Simulation summary

TbIn4Te5 (R-3m) by r2SCAN+rVV10 → volume per atom 31 Å^3/atom
cubic antiperovskite Ca₃NSb, ε_[001] = -1.6%, uniaxial by PBEsol → volume per atom 22 Å^3/atom; vs measured: unstrained Ca3NSb (Pm-3m): volume = 22.87 Å³/atom (diffraction)
Mo1 Sb1 Te6 Ti2 (P-3m1) by LDA → magnetic moment 0.0 μ_B/atom
Ga1 Na1 O1 Se1 (P-62m) by r2SCAN → calculated E_g 2.9 eV
In3 Pa1(111) surface (Pm-3m) by r2SCAN+rVV10 → E_surf 1.1 J m-2
Mg1 O1, strained +3% in shear between [001] and [110] by PBEsol on HSE06 bands + SOC → direction-averaged μ_e at 300 K 297.9 cm²/(V s); vs measured: unstrained Mg1 O1 (rocksalt, Fm-3m): electron mobility = 10 cm²/(V s) (300 K, Hall mobility)
Cl2 Cu1 F1 Rb1 (I4/mcm) by r2SCAN → volume per atom 22 Å^3/atom
Br3 Rb1 Sr1 (R3c) by r2SCAN → volume per atom 40 Å^3/atom
Cu1 Na5 O2 S1 (P4/mmm) by HSE06 → calculated minimum direct band gap 3.41 eV
rutile GeO2 (P42/mnm), started as Pnnm by PBEsol → Debye temperature derived from elastic moduli 723.9 K; vs measured: Debye temperature = 870 K (tetragonal)
Co1 Cr1 Mn1 O4 (Imma) by r2SCAN+U → magnetic moment 0.0 μ_B/atom
Ru2 Si2 Sr1 (I4/mmm) by r2SCAN → minimum plasma frequency over all directions 2.64 eV, largest principal plasma frequency 3.11 eV, rms Fermi velocity 4.16 10⁵ m/s, bulk resistivity times mean free path, ρ_0λ 25.4 10⁻¹⁶ Ω m², ρ_0λ along the optimal transport axis 22.9 10⁻¹⁶ Ω m², resistivity times electron mean free path along the axis where the product is largest 32.9 10⁻¹⁶ Ω m²
Ni1 O4 W1 (P2/c) by harmonic phonons (r2SCAN+U, with PBEsol+U's Born charges) → minimum Γ-point optical phonon frequency using r2SCAN with a Hubbard U correction (imaginary modes negative) 99 cm^-1, highest Γ-point phonon frequency without LO-TO splitting (r2SCAN+U) 893 cm^-1, minimum phonon frequency over cell-doubling q-points calculated with r2SCAN+U (negative values indicate imaginary modes) 46 cm^-1, lowest phonon frequency ω_min in r2SCAN+U (negative if imaginary, otherwise set to 0) 0 cm^-1, maximum phonon frequency (r2SCAN+U) 904 cm^-1, centroid of the r2SCAN+U phonon DOS 394 cm^-1; vs measured: highest zone-centre phonon = 890 cm⁻¹ (wolframite, monoclinic P2/c, powder, Raman spectroscopy)
ordered Sc₀.₅Al₀.₅N (P3m1), (0001) biaxial strain, ε = +2.4% by PBEsol → E_strained − E_unstrained 6.705 meV/atom, half-trace of the in-plane stress tensor (compression negative) 3.116 GPa
Te4 Zr5 (I4/m) by r2SCAN → calculated E_g 0.0 eV
Cs1 I3 Ni1 (P6₃/mmc) by r2SCAN → theoretical density 4.91 g/cm3, energy above the lowest-energy combination of other phases -1 meV/atom, cohesive energy of the solid 2.74 eV per atom